Calculated properties

Crystal, Space group, Case, Theory, Remark, Result, measured
BiTeS4, "P4/nmm, #129", -, r2SCAN+rVV10, -, total magnetic moment per atom 0.0 μ_B/atom, -
Pd2MgSb, "Immm, #71", -, GAM, -, V/N 18 Å3/atom, -
HoGG, "Ia-3d, #230", -, r²SCAN, -, V/N 11 Å3/atom, "volume = 11.60 Å³/atom (300 K, diffraction)"
KErS2, R-3m, -, r2SCAN+rVV10, -, K 3p electron count per atom (filled states) 6.0; occupied K 3p band center relative to the valence band maximum -12.80 eV; Er 5d electron count per atom (filled states) 1.8; S 3p electron count per atom (filled states) 4.9; occupied S 3p band center relative to the valence band maximum -1.54 eV, -
Sn2Ag4Sr, "P42/mnm, #136", -, r²SCAN, -, reflectivity at 450 nm 56 %; reflectivity at 550 nm 61 %; reflectivity at 633 nm 58 %; reflectivity at 650 nm 57 %, -
nickel monogermanide, "P4/nmm, #129", -, WC, -, calculated band gap E_g 0.0 eV, -
Th16Ni15LiN32, "I4/m, #87", -, r²SCAN, -, shear modulus 91 GPa; E 234 GPa, -
a-SiO2/largely crystalline HfO2 stack with a dipole layer of 75% Y/25% W oxide, -, -, r²SCAN, a learned potential made the glass, "gate threshold voltage shift -0.401 V; thickness added by the inserted layer 3.010 Å; energy relative to the crystalline oxide, normalised per cation -0.084 eV", -
PtNiMnTa, "Pmmm, #47", -, r²SCAN, -, total magnetic moment per atom 0.5 μ_B/atom, -
ferrous aluminate spinel, -, -, r²SCAN, -, total magnetic moment per atom 0.0 μ_B/atom, -
ZnCd3S4, "P-43m, #215", at 1.5 GPa, r²SCAN, -, average κ_L at room temperature 9.350 W/(m K); directionally averaged lattice thermal conductivity at room temperature without isotope scattering 9.837 W/(m K), -
IrKS2, "R3m, #160", -, PET-OMAD-S+D3(BJ) (machine-learned potential), -, E_form -0.9 eV per atom, -
Y3Ag2Al3, Cmcm, -, r²SCAN, -, DOS at the Fermi level 0.57 per eV per atom, -
Bi2MnTe4, R-3m, at 300 K, r2SCAN+rVV10, -, 50% thermal conductivity accumulation frequency 31 cm^-1; 90% thermal conductivity accumulation frequency 82 cm^-1, -
amorphous B40Mo31W19Ti10, -, -, r²SCAN, a learned potential made the glass, density d 10.2 g/cc, -
SrNaPS4, "P21/m, #11", -, r2SCAN+rVV10, -, E_form -1.3 eV per atom, -
Sn2AgSr8, "C2/m, #12", -, r²SCAN, -, net spin magnetic moment including spin–orbit interaction 1.36 μB per formula unit, -
PuCdLiO5, "C2/c, #15", -, r²SCAN, -, first-neighbor distance r(Pu–O) 1.83 Å; first-neighbor distance r(Li–O) 1.94 Å; first-neighbor distance r(Cd–O) 2.09 Å, -
digallium tetrabromide, "R3c, #161", -, r2SCAN+rVV10 shifted to the HSE06 gap, -, long-wavelength refractive index 2.02; ε_inf 4.09; RI at 589 nm 2.10; long-wavelength Δn 0.001; refractive-index anisotropy at 589 nm 0.002; Abbe value 19, -
Sc3RuAl3Ge2, P-62m, -, r²SCAN, -, unsigned quadrupole coupling constant (QCC) of Ru 13.5 MHz; highest pure quadrupole resonance frequency of ruthenium 4.06 MHz; electric field gradient V_zz at Al -3.17 ×10²¹ V/m²; Al quadrupolar asymmetry parameter η_Q 0.52; unsigned quadrupole coupling constant (QCC) of Al 11.3 MHz; highest pure quadrupole resonance frequency of aluminum 3.22 MHz, -
C14H12ClIN2O3, "P-1, #2", -, r2SCAN+rVV10 shifted to the HSE06 gap, -, threshold energy for direct absorption of 1 per micrometer 4.08 eV; calculated absorption onset energy minus bandgap 0.09 eV; threshold energy for direct absorption of 10 per micrometer 4.21 eV; α at 589 nm (direct transitions only) 0.00 per μm; ideal PCE at 0.5 μm absorber thickness (direct transitions only) 0.0 %, -
AlGaZn2Sc4, "R-3m, #166", -, r²SCAN, "metallic, and in good metals electrons carry most of the heat", ratio of bulk to shear moduli (K/G) 1.60; v_l 5.81 km/s; shear-wave speed c_s 3.39 km/s; average sound velocity 3.76 km/s; Debye temp. 422 K; glass limit of κ_lat 1.0 W/(m K), -
π-dysprosium orthoborate, -, temperature: 300, Boltzmann equation in r2SCAN, -, "directionally averaged lattice thermal conductivity κ_L at room temperature from the r2SCAN phonon BTE 6.64 W/(m K); smallest principal value of the lattice thermal conductivity tensor at room temperature calculated with the r²SCAN functional 6.10 W/(m K); lattice thermal conductivity anisotropy ratio κ_max/κ_min at room temperature (BTE, r2SCAN) 1.27; mean phonon Γ/ω at room temperature (r2SCAN BTE) 1.90 %; r2SCAN BTE coherent share of κ_lat at room temperature 6.00 %", -
CuMg4, "I4/m, #87", -, r²SCAN, -, shear modulus 23 GPa; E 60 GPa, -